## NiAl4Ga [P4/mmm], on the lattice of NiAl4Si
DFT-LDA results
lowest zone-center optical phonon frequency (negative if imaginary): 148.8 cm^-1

## hexagonal NbCo$_3$ intermetallic [No. 194]
r²SCAN with spin–orbit coupling results
orbital moment of Nb for c-axis magnetisation: -0.004 μ_B
orbital moment of Co for c-axis magnetisation: 0.054 μ_B
μ$_{orb}$ of Co (spins ∥ b): 0.046 μ_B

## orthorhombic ordered AlP$_{0.5}$As$_{0.5}$ [No. 31], uniaxial [010] strain of -2.4%
mBJ results
directionally averaged hole effective mass (harmonic mean): 0.446 m_0

## orthorhombic Sr$_2$Pd$_5$Ga$_5$ intermetallic [No. 47]
r2SCAN meta-GGA results
small-sphere absorption in water over the 400–700 nm range: 28 μm²/μm³
small-sphere absorption in water over the 700–1350 nm range: 5.0 μm²/μm³

## ottemannite Sn2S3 [Pnma]
optB88-vdW results
E$_{form}$: -0.49 eV per atom
measured: formation enthalpy = -263.6 kJ/mol (orthorhombic, 298 K)

## cubic barium iron platinum oxide (Ba$_2$FePtO$_6$) [No. 225]
r²SCAN+U results
average QTAIM charge of Ba: 1.59 e
average QTAIM charge of Fe: 1.92 e
average QTAIM charge of Pt: 1.76 e
average QTAIM charge of O: -1.14 e

## KAgUS3 [P2_1/m]
r²SCAN+rVV10 results
spontaneous magnetization: 0.15 T

## Pnma Ni2Si(100) on P-4m2 AlGaAs2(001) [zincblende (100)]
r²SCAN+rVV10 results
remark: this method failed a lab check: work of separation
W$_{sep}$: 2.04 J m-2

## monoclinic As$_2$Se$_3$, substitutional P impurity at the Se site (P$_{Se}$), 4e site at (0.13, 0.62, 0.6), most favorable growth conditions for the defect
r²SCAN+rVV10 with HSE06 band edges results
remark: further charges may be stable
midgap formation energy: 0.96 eV

## Hf3ZrO8 [P1]
HSE06 hybrid DFT results
calculated band-gap energy: 5.78 eV

## orthorhombic Sc$_2$HfNi$_3$ intermetallic [No. 65]
r2SCAN meta-GGA results
imaginary dielectric function ε$_2$ (interband only) at 3 eV: 12
imaginary dielectric function ε$_2$ (interband only) at 5 eV: 12

## orthorhombic La$_6$Si$_7$Br$_3$ [No. 59]
r2SCAN meta-GGA results
4p orbital population per Br atom (occupied states): 5.3
mean energy of the filled bromine 4p states measured from the Fermi level: -5.09 eV

## triclinic lanthanum copper manganese sulfide (La$_4$Cu$_6$MnS$_{10}$) [No. 2]
r2SCAN meta-GGA results
calculated E$_g$^dir: 1.80 eV

## orthorhombic lanthanum nickel silicide (LaNiSi$_2$) [No. 65]
r2SCAN meta-GGA results
real part of the dielectric constant at a wavelength of 633 nm: 1.5
dielectric loss factor ε″ at 633 nm wavelength: 22

## AgAlSe2 [Pmn21]
DFT (PBEsol) results
calculated band-gap energy: 0.00 eV
measured: AgAlSe2 (I-42d): band gap = 2.5 eV

## rhombohedral cobalt manganese sulfide (Co$_3$Mn$_3$S$_8$) [No. 166]
r2SCAN meta-GGA results
atomic volume: 16.6 A^3/atom

## monoclinic MgMn$_2$Pd$_5$ intermetallic [No. 12], substitutional Zn impurity at the Pd site (Zn$_{Pd}$) (next to 2 Mg, 4 Mn and 6 Pd), 1 out of 20
r²SCAN+rVV10 results
remark: doubtful: it includes the strain energy of another functional's geometry
substitution energy E$_{sub}$: 0.25 eV

## orthorhombic manganese iron chloride (MnFe$_2$Cl$_6$) [No. 72]
r²SCAN+U+rVV10 results
convex hull distance ΔE$_{hull}$: 86 meV per atom
density ρ: 3.16 g/cm3

## Mo(100) [Im-3m]/BiScO$_3$(010) [Cc] interface
r²SCAN+rVV10 with HSE06 band edges results
remark: this method failed a lab check: a barrier's change between two metals on one substrate
Schottky barrier to the conduction band: 1.20 eV
Schottky barrier to the valence band: 2.38 eV

## orthorhombic yttrium scandium oxide (Y$_3$ScO$_6$) [No. 36], substitutional Zr impurity at the Y site (Zr$_{Y}$), Wyck. 8b, frac. coords. 0.2 0.39 0.05
r²SCAN with HSE06 band edges results
charge-state transition level (+1/0) referenced to the VBM: 4.50 eV
charge-state transition level (+1/0) under the CBM: 0.89 eV

## Hg3Se2F2 [I213]
HSE06 hybrid DFT results
calculated band-gap energy: 2.63 eV

## cubic antiperovskite Sr$_3$SnO, substitutional Nd impurity at the Sr site (Nd$_{Sr}$)
HSE06 hybrid DFT results
remark: 4f levels left out
charge-state transition level (+1/0) referenced to the VBM: 0.16 eV
charge-state transition level (+1/0) under the CBM: 0.00 eV

## monoclinic RbGeH [No. 11]
r²SCAN+rVV10 results
electron m* (∥ b): 0.088 m_0
effective electron mass at 13° to the ab-plane normal: 0.28 m_0
m$_e$* at 13° from a: 1.4 m_0

## monoclinic La$_8$As$_3$Se$_4$ [No. 12]
r²SCAN+rVV10 results
La 5d projected DOS at the Fermi level (states/eV per La atom): 0.66
La 4f projected DOS at the Fermi level (states/eV per La atom): 0.095
As 4s projected DOS at the Fermi level (states/eV per As atom): 0.002
As 4p projected DOS at the Fermi level (states/eV per As atom): 0.082
Se 4p projected DOS at the Fermi level (states/eV per Se atom): 0.042